Calculated properties

When delafossite AgRhO2 in R-3m is calculated with Boltzmann equation in PBEsol, the average lattice thermal conductivity at 300 K (PBEsol) is 55.68 W m⁻¹ K⁻¹.
When ErS2 in I4/mmm is calculated with r²SCAN, the volume is 19.2 Å3/atom.
We ran phonons alone in r2SCAN, at 300 K on Th3Al2Si3H in P-62m and found that its electron mean free path λ at 300 K (r2SCAN) is 5.2 nm.
We ran r2SCAN+U on pseudobrookite CoTi2O5 and found that its magnetic moment is 0.00 μB/atom.
We ran LDA on hexagonal CsMgCl3 in P6_3/mmc (-3% biaxial strain in the (0001) plane) and found that its softest optical mode frequency at q = 0 (negative if unstable) is 48.83 1/cm.
When YNi3CuAl in P2/m is calculated with r²SCAN, the formation enthalpy is -0.45 eV per atom.
We ran PBE on LiSi2N3 in Cmc2_1 and found that its formation enthalpy is -1.12 eV per atom.
We ran RPBE on YNbO4 in P2/c and found that its direction-averaged hole mass mh (harmonic mean) is 1.855 m0.
When RbLiMnO2 in P3m1 is calculated with r²SCAN, the magnetic moment is 0.00 μB/atom.
We ran PBEsol on AlAs (+1.5% uniaxial strain along [001]) and found that its D_calc is 3.676 g/cm3, its mean nearest-neighbor separation is 2.464 Å, its smallest first-neighbour distance of arsenic is 2.464 Å, its largest As–ligand distance in the first coordination shell is 2.464 Å and its average lateral strain is -0.490 %. When unstrained AlAs (zincblende, F-43m) is measured, the density is 3.76 g/cm³.
We ran PBEsol on Nb2W2C3 in I4/mmm and found that its softest optical mode frequency at q = 0 (negative if unstable) is 106.5 1/cm.
When Ru2Rh in P-3m1 is calculated with PBEsol, the volume is 13.4 Å3/atom.
When anatase TiO2 in I41/amd is calculated with HSEsol, the calculated band gap is 3.52 eV. When it is measured, the band gap is 3.25 eV (anatase).
We ran r²SCAN on fluorite-type LaH2 in Fm-3m and found that its softest optical mode frequency at q = 0 (negative if unstable) is 807.3 1/cm, its λ is 0.260 and its electron mean free path at 300 K is 8.095 nm.
When rock salt SrSe in Fm-3m is calculated with HSE06@PBE, the calculated band gap is 3.08 eV. In the lab, it shows a band gap of 3.81 eV (NaCl structure, 2 K, indirect, X-Gamma).
When LiMg2AlTe4 in I-4 is calculated with HSEsol, the calculated band gap is 3.03 eV.
We ran PBEsol on ZrVC in R3m and found that its electronic DOS in a window of about ±0.2 eV centered on the Fermi energy is 0.825 states/eV per atom, its avg. Fermi velocity vF is 3.072 10⁵ m/s, its G_Hill is 60.35 GPa, its Young's modulus E in the Hill approximation is 161.6 GPa, its second-order elastic constant C11 is 296.3 GPa and its second-order elastic constant C12 is 110.2 GPa.
We ran PBEsol on Al2SbP in P-4m2 and found that its volume is 24.4 Å3/atom.
When CdZnSe2 in R3m is calculated with PET-OMAD-S (machine-learned potential), the volume is 25.2 Å3/atom.
When a Vac(Ni)⁰ center in NiSi2 in Fm-3m (24-atom cell, Ni-rich) is calculated with AM05 (remark: doubtful: it includes the strain energy of another functional's geometry), the ΔEf is 2.53 eV.
When KPdOsCl7 in P4_2/mmc is calculated with r²SCAN, the formation enthalpy is -0.95 eV per atom.
We ran r²SCAN on ScMnCoSi2 in I-4m2 and found that its D_calc is 5.01 g/cm3, its decomposition energy ΔEd (compound minus competing phases) is 26 meV/atom, its cohesive energy per atom is 4.89 eV per atom and its D(EF) is 0.40 per eV per atom.
When AgBaO2 in P4/mmm is calculated with r2SCAN+rVV10, the magnetic moment is 0.00 μB/atom.
When CaCd2P2 in P-3m1 is calculated with PBEsol, the volume is 21.7 Å3/atom. In the lab, it shows a volume of 22.28 Å³/atom (diffraction).
When LiPaN2 in I41/amd is calculated with optB86b-vdW, the formation enthalpy is -1.55 eV per atom.
When Nb9Fe4Ge in I4/mcm is calculated with PBE, the lattice constant a is 13.29 Å and the c lattice constant is 5.073 Å.
When KHSO4 in P2_12_12_1 is calculated with r2SCAN+rVV10, the calculated band gap is 6.48 eV.
When AuAt2Cl in Cm is calculated with HSE06, the calculated band gap is 1.28 eV.
We ran PET-OMAD-S (machine-learned potential) on TiSnS4 in I-4 (remark: without LO-TO splitting) and found that its ω_max(Γ) is 418 1/cm.
We ran r²SCAN on LiPt2Hg in P4/mmm and found that its intrinsic resistivity at 300 K is 7.7 μΩ cm.
When rhombohedral GeTe (+1% biaxial strain in the (0001) plane) is calculated with r²SCAN, the calculated minimum vertical band gap is 0.831 eV.
When Li2Al2Si in I4_1/amd is calculated with r²SCAN, the formation enthalpy is -0.15 eV per atom.